Simulation summary

1. hexagonal Li3P: DFT-HSE06 calculated Eg^dir 2.891 eV
2. PtCu8 (I4/mmm), (301) surface: learned potential, on a structure that it relaxed and DFT didn't ΔE_ads of H* (MLFF energy, MLFF-optimised geometry) -0.34 eV, E_ads(CH3) from MLIP relaxation 0.64 eV, difference in adsorption energies (H minus CH3) from geometry optimisation with a machine-learned force field -0.98 eV
3. Bi1 O12 Re3 (P6_3/m): r²SCAN+rVV10 average volume per atom 15.7 Å³ per atom
4. fcc Ca (Fm-3m): DFT-PBEsol density of states within about 0.4 eV of the Fermi energy 1.168 states/eV per atom, arithmetic mean of the Voigt and Reuss shear moduli 8.30 GPa, modulus of elasticity (Hill average) 21.58 GPa, C11 22.86 GPa, C12 15.53 GPa, C44 14.21 GPa; vs experiment: shear modulus = 7.38 GPa, Young's modulus = 21 GPa (fcc), C11 = 22.8 GPa (single crystal), C12 = 16 GPa (single crystal), C44 = 16.3 GPa (inelastic neutron scattering)
5. WMoO6 (R3): derived from perturbation theory for the dielectric response (r²SCAN) refractive index for light polarised along the slowest principal axis 2.41, maximum principal value of the molybdenum Born effective charge tensor 8.44 e
6. Ca1 Na2 O4 Zr1 (P1): DFT-r2SCAN magnetic moment 0.00 μ_B/atom
7. Au2 Mg1 Sn1 (P4/mmm): DFT-r2SCAN ΔEf -0.29 eV/atom
8. Cd4 S3 Se1 (Amm2): DFT-PBEsol calculated electronic band gap 0.63 eV
9. H1 N1 Zn1 (P2_13): the Bethe-Salpeter equation (on r²SCAN's bands) BSE-calculated electron–hole binding energy of the lowest-lying spin-singlet exciton 0.274 eV, energy offset ΔE of the lowest optically bright exciton from the lowest singlet state 0.000 meV, total oscillator strength f_tot of the first bright exciton 1.50 per nm³
10. Al1 Mg10 Tl1 (C2): PET-MAD-S 1.6 (machine-learned potential) frequency of the lowest Γ-point optical mode (negative values denote imaginary frequencies) 59.26 1/cm
11. Al1 La2 Si1 (Amm2): DFT-PBEsol magnetic moment 0.00 μ_B/atom
12. MgZn2P2 (P-3m1): DFT-PBE ΔEf -0.39 eV/atom